DFT results

Crystal & Symmetry & System & Theory & RPBE equilibrium volume [Å³ per atom] & Formation energy computed using the RPBE functional [eV per atom] & expt. \\
\hline
SrAl2O4 & P21 & compare: elements & RPBE & 14.64 & -2.885 & volume 13.71 Å³/atom (diffraction), formation enthalpy -2340.5 kJ/mol (298 K) \\